Calculated properties

Q: What does r²SCAN, harmonic, at constant volume give for GaInZn2O5 (space group #194)?
A: The r2SCAN harmonic phonon heat capacity at 298 K is 175.5 J/(mol K).

Task: estimate the r²SCAN, harmonic, at constant volume result for Pd3Ti2 (space group #63).
Answer: r2SCAN harmonic phonon heat capacity at 298 K 118.5 J/(mol K)

Task: estimate the r²SCAN, harmonic, at constant volume result for magnesium tetraboride (MgB4) (space group #62).
Answer: r2SCAN harmonic phonon heat capacity at 298 K 68.0 J/(mol K)
In the lab, it shows a heat capacity of 70.35 J/(mol K) (299.53 K, corrected for impurities).

Task: estimate the r²SCAN+rVV10, harmonic, at constant volume result for InScS3 (space group #141).
Answer: r2SCAN harmonic phonon heat capacity at 298 K 113.0 J/(mol K)

Q: What does r²SCAN+rVV10, harmonic, at constant volume give for Pt2SrAs2 (space group #14)?
A: The r2SCAN harmonic phonon heat capacity at 298 K is 120.5 J/(mol K).

Task: estimate the r²SCAN, harmonic, at constant volume result for PtEr (space group #194).
Answer: r2SCAN harmonic phonon heat capacity at 298 K 48.8 J/(mol K)

Q: What does r²SCAN+rVV10, harmonic, at constant volume give for Tb18Pb8I18Cl (space group #164) (element: Cl)?
A: The r2SCAN harmonic phonon heat capacity at 298 K is 1102 J/(mol K).

Task: estimate the r²SCAN+rVV10, harmonic, at constant volume result for RbLaCdTe3 (space group Cmcm).
Answer: r2SCAN harmonic phonon heat capacity at 298 K 147.0 J/(mol K)

Q: What does r²SCAN, harmonic, at constant volume give for Ag2GaAlO4 (space group P-3m1)?
A: The r2SCAN harmonic phonon heat capacity at 298 K is 152.0 J/(mol K).

Q: What does r²SCAN, harmonic, at constant volume give for AlCa3N3 (space group #14)?
A: The r2SCAN harmonic phonon heat capacity at 298 K is 137.2 J/(mol K).

Task: estimate the r²SCAN, harmonic, at constant volume result for rocksalt scandium arsenide (ScAs) (space group #225) (at: L).
Answer: r2SCAN harmonic phonon heat capacity at 298 K 46.4 J/(mol K)

Task: estimate the r²SCAN, harmonic, at constant volume result for Zn2AgF5 (space group #63).
Answer: r2SCAN harmonic phonon heat capacity at 298 K 176.8 J/(mol K)

Task: estimate the r²SCAN, harmonic, at constant volume result for Pd6ZrY (space group #225).
Answer: r2SCAN harmonic phonon heat capacity at 298 K 192.0 J/(mol K)

Task: estimate the r²SCAN, harmonic, at constant volume result for MgDy2S4 (space group #227).
Answer: r2SCAN harmonic phonon heat capacity at 298 K 160.3 J/(mol K)

Q: What does r²SCAN, harmonic, at constant volume give for Ru15Ti16Sb (space group #225)?
A: The r2SCAN harmonic phonon heat capacity at 298 K is 730 J/(mol K).

Task: estimate the r²SCAN+rVV10, harmonic, at constant volume result for PbAu2Ca6Cs2Sb3 (space group #99) (element: Cs).
Answer: r2SCAN harmonic phonon heat capacity at 298 K 339 J/(mol K)

Q: What does r²SCAN, harmonic, at constant volume give for alpha-ThSi2-type lanthanum disilicide (LaSi2)?
A: The r2SCAN harmonic phonon heat capacity at 298 K is 68.1 J/(mol K).

Q: What does r²SCAN+rVV10, harmonic, at constant volume give for KSiB3 (space group #166)?
A: The r2SCAN harmonic phonon heat capacity at 298 K is 79.5 J/(mol K).

Q: What does r²SCAN, harmonic, at constant volume give for magnesium metaborate (MgB2O4) (space group #15)?
A: The r2SCAN harmonic phonon heat capacity at 298 K is 91.7 J/(mol K).

Task: estimate the r²SCAN, harmonic, at constant volume result for TaHfN2 (space group #57).
Answer: r2SCAN harmonic phonon heat capacity at 298 K 76.4 J/(mol K)

Task: estimate the r²SCAN, harmonic, at constant volume result for Al2MgSiN4 (space group #31).
Answer: r2SCAN harmonic phonon heat capacity at 298 K 119.2 J/(mol K)

Task: estimate the r²SCAN, harmonic, at constant volume result for AuScSi (space group #216).
Answer: r2SCAN harmonic phonon heat capacity at 298 K 68.4 J/(mol K)

Q: What does r²SCAN, harmonic, at constant volume give for ordered Ba0.5Sr0.5O (space group #166)?
A: The r2SCAN harmonic phonon heat capacity at 298 K is 46.0 J/(mol K).

Task: estimate the r²SCAN, harmonic, at constant volume result for α-boron suboxide (B6O).
Answer: r2SCAN harmonic phonon heat capacity at 298 K 70.7 J/(mol K)
Experimentally, B0.857143O0.142857 (alloy, R-3m) has a heat capacity of 10.24 J/(mol K) (298.15 K, calorimetric data of Tsagareishvili et al.).

Task: estimate the r²SCAN+rVV10, harmonic, at constant volume result for Cs3YF6 (space group Ia-3).
Answer: r2SCAN harmonic phonon heat capacity at 298 K 231 J/(mol K)

Task: estimate the r²SCAN, harmonic, at constant volume result for La2B4O9 (space group #2).
Answer: r2SCAN harmonic phonon heat capacity at 298 K 218 J/(mol K)

Task: estimate the r²SCAN, harmonic, at constant volume result for barium orthotellurate (Ba3TeO6) (space group #14).
Answer: r2SCAN harmonic phonon heat capacity at 298 K 205 J/(mol K)

Task: estimate the r²SCAN, harmonic, at constant volume result for BiSc(BO3)2 (space group R-3).
Answer: r2SCAN harmonic phonon heat capacity at 298 K 163 J/(mol K)

Q: What does r²SCAN+rVV10, harmonic, at constant volume give for MgAgBi (space group F-43m)?
A: The r2SCAN harmonic phonon heat capacity at 298 K is 72.6 J/(mol K).

Q: What does r²SCAN, harmonic, at constant volume give for CuY (space group #221)?
A: The r2SCAN harmonic phonon heat capacity at 298 K is 48.6 J/(mol K).

Task: estimate the r²SCAN, harmonic, at constant volume result for KLi2P (space group Pmmn).
Answer: r2SCAN harmonic phonon heat capacity at 298 K 86.8 J/(mol K)

Task: estimate the r²SCAN, harmonic, at constant volume result for ZnCa3O (space group #74).
Answer: r2SCAN harmonic phonon heat capacity at 298 K 116.0 J/(mol K)